{"compound": "Ti2InGe", "space_group": "P63/mmc", "method": "r²SCAN", "elastic tensor component C33 [GPa]": 148.1, "elastic tensor component C44 [GPa]": 78.71, "Poisson's ratio ν_H in the Hill approximation": 0.277, "speed of sound (longitudinal, polycrystalline) [km s⁻¹]": 5.085, "transverse elastic wave velocity in the polycrystal [km s⁻¹]": 2.825, "elastic-constant Debye temperature T_D [K]": 348.6}
{"compound": "Ir", "system": "-1.5% biaxial strain in the (001) plane", "method": "DFT-LDA", "volume per atom [Å^3/atom]": 14, "experimental value": "unstrained Ir (Fm-3m): volume = 14.15 Å³/atom (diffraction)"}
{"compound": "K₂LiYBi₂", "space_group": "P4̄m2, #115", "method": "HSE", "calculated smallest direct band-gap energy E_g,dir [eV]": 1.82}
{"compound": "defect chalcopyrite ZnGa2S4", "space_group": "I-4", "method": "GGA-PBE", "volume per atom [Å^3/atom]": 22}